Benchmark for KVO3 (Pbcm)

Bulk modulus: measured: 84.7 GPa (single crystal, isothermal, linear P-V fit, single-crystal XRD) | calculated: r2SCAN+rVV10 37 GPa; r2SCAN+U 32 GPa; r2SCAN+U+rVV10 37 GPa; r2SCAN meta-GGA 32 GPa
Band gap: measured: 3.1 eV (powder, 295 K, diffuse reflectance) | calculated: DFT (PBEsol) 3.05 eV; r2SCAN+U+rVV10 3.45 eV; revPBE 3.00 eV; PBE0 5.56 eV; r2SCAN0 5.88 eV; DFT-LDA 3.03 eV; DD-r2SCANH 6.19 eV; revPBE+D3 3.04 eV; DFT (PBE) 3.01 eV; GW (G₀W₀@HSE06) 5.89 eV; r2SCAN meta-GGA 3.42 eV; r2SCANh 4.39 eV; HSE06 hybrid DFT 4.65 eV; GW (G₀W₀@r2SCAN) 5.56 eV
Static dielectric constant: measured: 9.5 (single crystal, along Z) | calculated: r2SCAN+D3 11; r2SCANh 12; HSE06+D3 11.2; r2SCAN+D4 11.4; r2SCAN meta-GGA 12.2; r2SCAN+rVV10 10.6; revPBE+D3 11.1; PBE+D3 12.8; r2SCAN0 11.9
Density: measured: 2.9 g/cm³ (orthorhombic, directly measured); 2.848 g/cm³ (orthorhombic, calculated from measured cell, X-ray density) | calculated: DFT (PBE) 2.73 g/cm³; r2SCAN+rVV10 3.02 g/cm³; r2SCAN+U 2.93 g/cm³; HSE06 hybrid DFT 2.81 g/cm³; r2SCAN+U+rVV10 3.02 g/cm³; r2SCAN meta-GGA 2.93 g/cm³
Formation energy: measured: -1170 kJ/mol, or -2.425 eV/atom (formation enthalpy, orthorhombic) | calculated: revPBE -2.276 eV/atom; HSE06+D3 -2.399 eV/atom; DFT-LDA -2.581 eV/atom; revPBE+D3 -2.268 eV/atom; RPBE -2.283 eV/atom; PBE+D3 -2.367 eV/atom; r2SCAN meta-GGA -2.543 eV/atom; r2SCAN+D4 -2.567 eV/atom; BLYP -2.521 eV/atom; DFT (PBEsol) -2.376 eV/atom; r2SCAN+U -2.426 eV/atom; r2SCAN+D3 -2.548 eV/atom; HSE06 hybrid DFT -2.414 eV/atom; DFT (PBE) -2.366 eV/atom
Volume: measured: 15.87 Å³/atom (diffraction) | calculated: HSEsol 15.41 Å³/atom; HSE06 hybrid DFT 16.29 Å³/atom; r2SCAN+D3 15.26 Å³/atom; DFT (PBE) 16.81 Å³/atom; PBE+U 16.82 Å³/atom; DFT-LDA 14.39 Å³/atom; PBE0 16.26 Å³/atom; r2SCAN meta-GGA 15.67 Å³/atom; r2SCAN+U 15.66 Å³/atom; BLYP 17.56 Å³/atom; r2SCAN+rVV10 15.19 Å³/atom; revPBE 18.33 Å³/atom; r2SCAN+D4 15.42 Å³/atom; DFT (PBEsol) 15.61 Å³/atom